Computed values

crystal & symmetry & system & expt. & theory & remark & result \\
\hline
tetragonal CuNiRuTi$_3$ & P4mm, tetragonal & - & - & DFT (r2SCAN) & - & lattice constant a 3.059 Å; lattice constant c 8.984 Å; density 7.246 g/cm³; mean distance to the nearest neighbour 2.622 Å; mean distance from Ni to its 8 nearest neighbours 2.606 Å \\
trigonal AlN$_6$Sc$_4$Y & P$\bar{3}$m1, trigonal & - & - & r2SCAN0 & - & calculated smallest direct gap 3.067 eV \\
PbCdIn2Cl6 & P4mm & - & - & r2SCAN+rVV10 shifted to the HSE06 gap & - & refractive index at long wavelengths 1.99; electronic permittivity 3.96; refractive index at 589 nm 2.07; birefringence at long wavelengths 0.010; birefringence at 589 nm 0.020; Abbe number 18 \\
orthorhombic CdFe$_2$O$_4$ & Imma, orthorhombic & - & - & HSE03 & - & net moment 0.0 μB/atom \\
Zn5TeSe4 & Immm & - & - & r2SCAN+D3(BJ) & - & energy of formation -0.5 eV/atom \\
monolayer Sb$_2$Te$_3$ stacked on monolayer GeH & - & - & - & r2SCAN+rVV10 with HSE06 band edges & - & electron barrier from the lower sheet into the upper -1.29 eV \\
BiInSe2 & C2/m & - & - & r2SCAN+rVV10 & - & volume 30 Å³/atom \\
ScHfTi5Nb & Amm2 & - & - & MACE-MPA-0 (machine-learned potential) & - & lowest optical phonon at the zone centre (negative if imaginary) 55.86 cm⁻¹ \\
triclinic Br$_8$Co$_2$CsTl & P$\bar{1}$, triclinic & - & - & r2SCAN+U+rVV10 & - & energy of formation -0.7 eV/atom \\
ferroelectric LiNbO3 & R3c & Y on Nb's site & - & r2SCAN with HSE06 band edges & further charges may be stable & transition level above valence band (+4/+2) 1.09 eV; transition level below conduction band (+4/+2) 3.94 eV; transition level above valence band (+2/-2) 1.32 eV; transition level below conduction band (+2/-2) 3.71 eV \\
tetragonal MnZnZr$_2$ & P4/mmm, tetragonal & under 7.5 GPa & - & PET-OMat-S (machine-learned potential) & - & volume 16 Å³/atom \\
tetragonal Br$_5$CuK$_2$ & I4mm, tetragonal & - & - & r2SCAN+rVV10 & - & energy above hull 42 meV/atom; cohesive energy 2.79 eV/atom; density 3.67 g/cm³ \\
orthorhombic Cs$_4$H$_{10}$Mg$_3$ & Cmce, orthorhombic & zinc at the magnesium position, 4a site at x = 0, y = 0, z = 0, in equilibrium with the competing phases the host would decompose into & - & r2SCAN with HSE06 band edges & - & formation energy with Fermi level at valence band top (charge +2) -2.31 eV; formation energy with Fermi level at valence band top (charge 0) 1.30 eV; formation energy with Fermi level at valence band top (charge -1) 5.81 eV; formation energy with Fermi level at valence band top (charge -2) 10.65 eV \\
tetragonal Hf$_2$InTa & P4/mmm, tetragonal & - & - & DFT (r2SCAN) & - & calculated band gap with spin-orbit coupling 0.00 eV \\
L12 Ni$_3$Si & - & evaluated at temperature T = 300 K & - & DFT (r2SCAN) & - & cubic forces at classical thermal displacements percent of harmonic 15; four phonon percent of heat carrying phonons scattering 6; tunnelling percent of conductivity 3 \\
tetragonal MnPdZr$_4$ & P4/mcc, tetragonal & - & - & DFT (r2SCAN) & - & field gradient Vzz (Zr) -6.22 ×10²¹ V/m²; field gradient's asymmetry (Zr) 0.72; quadrupole coupling size (Zr) 26.5 MHz; highest NQR line (Zr) 7.33 MHz; field gradient Vzz (Mn) -1.64 ×10²¹ V/m²; field gradient's asymmetry (Mn) 0.00 \\
monoclinic InSbTe$_4$ & C2/m, monoclinic & - & - & SevenNet-l3i5 (machine-learned potential) & - & bulk modulus 37 GPa \\
Mg3TeO6 & R3 & self-trapped hole & - & DFT (r2SCAN) & - & trapping energy 0.99 eV; level above valence band 2.34 eV; distortion energy 1.35 eV; hopping barrier 0.31 eV \\
Er2MgSe4 & Fd-3m & at 300 K & - & r2SCAN+rVV10 & - & lattice thermal conductivity 5.3 W/(m K); isotopically pure lattice thermal conductivity 5.3 W/(m K); lattice thermal conductivity in 100 nm grains 2.5 W/(m K); lattice thermal diffusivity 3.6 mm²/s; isochoric heat capacity 1.46 MJ/(m³ K); heat capacity weighted anharmonic linewidth percent of frequency 1.2 \\
MAX-phase Cr$_2$GaN & - & - & ordered moment = 1.56 μB (for Cr, 6 K, neutron powder diffraction) & OFR2 & - & density of states within about 0.2 eV of the Fermi level 0.611 states/eV per atom; spin polarisation near the Fermi level 28.85 %; largest spin moment on one atom 2.267 μB \\
CdC7H2O6·3H2O & P1 & - & - & r2SCAN shifted to the HSE06 gap & - & onset of direct absorption at 1 per μm 4.48 eV; calculated onset above band gap 0.11 eV; onset of direct absorption at 10 per μm 4.76 eV; direct absorption at 589 nm 0.00 per μm; efficiency of an ideal solar cell 0.5 μm thick by direct absorption 0.0 % \\
CaCoIn5 & P4/mmm & - & - & DFT (r2SCAN) & - & electrons per atom (filled shells, Co 3d) 8.0; band centre from the Fermi level (filled shells, Co 3d) -1.55 eV; electrons per atom (filled shells, In 5s) 1.2; band centre from the Fermi level (filled shells, In 5s) -5.48 eV; electrons per atom (filled shells, In 5p) 2.2; band centre from the Fermi level (filled shells, In 5p) -3.06 eV \\
triclinic CuH$_2$O$_{12}$Se$_4$Sr$_2$ & P$\bar{1}$, triclinic & evaluated at temperature T = 300 K & - & DFT (r2SCAN) & - & cubic forces at classical thermal displacements percent of harmonic 17 \\
BiGa2OF7 & Imm2 & holes & - & HSE06 + SOC & - & highest power factor over relaxation time (300 K) 32 ×10¹⁰ W/(m K² s); highest power factor over relaxation time (600 K) 50 ×10¹⁰ W/(m K² s); highest power factor over relaxation time (900 K) 57 ×10¹⁰ W/(m K² s) \\